LaBS3 (P21); r2SCANh; calculated minimum direct energy gap 3.22 eV; volumetric mass density 3.84 g/cm³; vs expt.: LaBS3 (Pna21): band gap = 3.18 eV